Crystal	Space group	Functional	Net magnetic moment [μB/atom]	experimental value
Ba₂BiLuO₆	#225	HSE06 hybrid DFT	0.00	-
Cl₄CrLi	#13	DFT (PBE)	0.00	-
LiLaO2	P3m1	r2SCAN+rVV10	0.00	-
Li5Ti3Ge2B5O20	Cmcm	r2SCAN meta-GGA	0.00	-
FeB-type PtY	-	r2SCAN meta-GGA	0.00	-
Mn2Co4SbAs	R-3m	r2SCAN meta-GGA	1.50	-
BrF₅RbRu	#11	r2SCAN+rVV10	0.00	-
AlMo₃Si₅	#5	r2SCAN meta-GGA	0.00	-
D022 VPt3	I4/mmm	WC	0.11	saturation moment per atom = 0.025 μB (4.2 K, high-field magnetization to 150 kOe)
calcium lanthanum sulphide	#122	r2SCAN+rVV10	0.00	-
B₂FeNb₂	#127	r2SCAN meta-GGA	0.00	-
CsMoSe₂	#71	r2SCAN meta-GGA	0.00	-
Nb3F14	C2/m	r2SCAN meta-GGA	0.00	-
MgO₄TlV	#62	r2SCAN+rVV10	0.00	-
CaCu₂S₄Si	#7	r2SCAN meta-GGA	0.00	-
V2WPN	Cmcm	r2SCAN meta-GGA	0.00	-